Simulation summary

| Compound | Symmetry | System | expt. | Theory | Remark | Theoretical band gap [eV] |
|---|---|---|---|---|---|---|
| beta-NaLiSO4 | - | - | - | DD-r2SCANH | - | 10.66 |
| ScCuSe2 | P3m1, trigonal | - | - | r2SCAN+SOC | - | 0.85 |
| NaNbO3 | P4mm, tetragonal | - | NaNbO3 (Pbcm): band gap 3.4 eV (approximate typical value) | HSE06 | - | 3.14 |
| HoO(NO3) | Pcca, orthorhombic | - | - | HSE06 | 4f levels left out | 4.49 |
| V2Ag | Fmmm, orthorhombic | - | - | HSE12s | - | 0.00 |
| Pb4SSe2Te | R3m, rhombohedral | external pressure of 6 GPa | - | HSE06 | - | 0.50 |
| Sr2SnO4 | P42/ncm, tetragonal | - | Sr2SnO4 (Cmce): optical gap 4.6 eV (roughly, at an unstated temperature, by optical absorption) | PBEsol | - | 2.87 |
| zinc-blende SnC | F-43m | - | - | r2SCAN+rVV10 | - | 1.00 |